Simulation summary

LaScP2 (R-3m) / r2SCAN meta-GGA / energy of formation: -1.69 eV/atom
YPd2As2 (P-3m1) / DFT (PBEsol) / resistivity times mean free path, ρλ (in the basal plane): 13.16 10⁻¹⁶ Ω m² / resistivity times mean free path, ρλ (along c): 14.18 10⁻¹⁶ Ω m² / Poisson's ratio (Hill average): 0.348 / longitudinal speed of sound in a polycrystal: 4.549 km/s / transverse speed of sound in a polycrystal: 2.197 km/s / elastic Debye temperature: 275.2 K
InGaZnO4 (P2/m), (Li_{Zn} + V_{In}) complex, ordered alloy phase / HSE06 hybrid DFT (remark: Li_Zn–v_In(0) can rearrange into a lower defect; the host may rearrange around Li_Zn–v_In(0); Li_Zn–v_In can rearrange into a lower defect) / net spin moment (charge 0): 2 μB
Zn2SiO4 (I-42m), under 3 GPa pressure / PET-OMat-S+D3(BJ) (machine-learned potential) / volume: 12.2 Å³/atom; vs experiment: Zn2SiO4 (R-3) at ambient pressure: volume 12.52 Å³/atom (diffraction)
Sc3Ag2Ga (P4/mmm) / r2SCAN meta-GGA / mean Bader charge (Sc): 1.50 e / mean Bader charge (Ag): -1.50 e / mean Bader charge (Ga): -1.49 e
Rb2Li2CeSe4 (C2/m) / r²SCAN+rVV10 / energy above hull: 0.0 meV/atom / cohesive energy: 3.87 eV/atom / density: 4.31 g/cm³
AgZn2GaAl (P21/m) / r2SCAN meta-GGA / interband ε2 (3 eV): 14 / interband ε2 (5 eV): 2.7
Ba2MgSn7 (P-4m2) / r2SCAN meta-GGA / field gradient Vzz (Ba): -1.65 ×10²¹ V/m² / field gradient's asymmetry (Ba): 0.06 / quadrupole coupling size (Ba): 9.42 MHz / highest NQR line (Ba): 4.71 MHz / field gradient Vzz (Mg): -0.09 ×10²¹ V/m² / field gradient's asymmetry (Mg): 0.00
SrPd(SeO3)2 (C2/c) / r2SCAN meta-GGA / mean Bader charge (Sr): 1.71 e / mean Bader charge (Pd): 0.91 e / mean Bader charge (Se): 2.02 e / mean Bader charge (O): -1.11 e
PdSnAs2 (C2/m) / r2SCAN meta-GGA / plasma frequency: 5.34 eV / rms Fermi velocity: 8.59 ×10⁵ m/s / resistivity times mean free path: 16.0 ×10⁻¹⁶ Ω m² / lowest plasma frequency: 3.59 eV / highest plasma frequency: 6.12 eV / resistivity times mean free path along best axis: 12.6 ×10⁻¹⁶ Ω m²
Be2ZnCdSe4 (Pc) / r2SCAN meta-GGA / volume: 21.0 Å³/atom
Pt3Ga2Sb (Cmcm) / r2SCAN meta-GGA / states at the Fermi level per eV per atom of its element (Pt 5d): 0.25 / states at the Fermi level per eV per atom of its element (Ga 4s): 0.071 / states at the Fermi level per eV per atom of its element (Ga 4p): 0.35 / states at the Fermi level per eV per atom of its element (Sb 5s): 0.084 / states at the Fermi level per eV per atom of its element (Sb 5p): 0.47
YMnSi (P4/nmm) / r2SCAN meta-GGA / net moment: 0.00 μB/atom
beta-HfF4 / r2SCAN meta-GGA / mean Bader basin volume (Hf): 9.2 Å³ / mean Bader basin volume (F): 12.5 Å³
RbVO(PO4) (P212121) / r²SCAN+U and HSE06 / largest shear thickness coupling k2: 0.4 % / largest clamped film e31f: 0.08 C/m² / largest harvesting figure: 0.13 GPa
MgZrO3 (R-3), free holes / r²SCAN + SOC / Seebeck coefficient at 600 K (doping 1e+18 per cm³): 868 μV/K / Seebeck coefficient at 600 K (doping 1e+19 per cm³): 669 μV/K / Seebeck coefficient at 600 K (doping 1e+20 per cm³): 471 μV/K / Seebeck coefficient at 600 K (doping 1e+21 per cm³): 272 μV/K
CrMoSiO6 (P42nm) / r²SCAN+U / hole mass (in the ab plane): 1.9 m_e
Sc2Ti3Si4(0 3 1) (Pnma) / r2SCAN meta-GGA / surface energy: 1.89 J/m2
Y3PtGa5 (P-62m) / r2SCAN meta-GGA / colour CIELAB (L*): 79 / colour CIELAB (a*): 2 / colour CIELAB (b*): 0.00 / colour CIELAB (C*): 2
SmYNCl3 (C2/m) / r²SCAN shifted to the HSE06 gap / refractive index at long wavelengths: 1.97 / electronic permittivity: 3.87 / refractive index at 589 nm: 2.02 / birefringence at long wavelengths: 0.063 / birefringence at 589 nm: 0.073 / Abbe number: 26
Cs3HgBr5 (Pnma) / HSE06 hybrid DFT / computed band gap: 3.62 eV
Fe3Co2B3(0 0 1) (I-42m) / r2SCAN meta-GGA / work function: 4.94 eV
YCuW2O8 (P-1), free holes / r²SCAN + SOC (remark: The undoped crystal's own electrons and holes change the coefficient by 10 μV/K or more up to 10¹⁸ per cm³ at 900 K, and the second set's often at heavier doping and lower temperature too. Those values hang on the gap, and on giving electrons and holes the same relaxation time. r2SCAN usually makes a gap too narrow. HSE06 gives these bands a gap of 2.35 eV) / Seebeck coefficient at 300 K (doping 1e+18 per cm³): 661 μV/K / Seebeck coefficient at 300 K (doping 1e+19 per cm³): 464 μV/K / Seebeck coefficient at 300 K (doping 1e+20 per cm³): 271 μV/K / Seebeck coefficient at 300 K (doping 1e+21 per cm³): 112 μV/K
Ti2SiGe (P2/m) / DFT (PBEsol) / lowest optical phonon at the zone centre (negative if imaginary): 101.1 cm⁻¹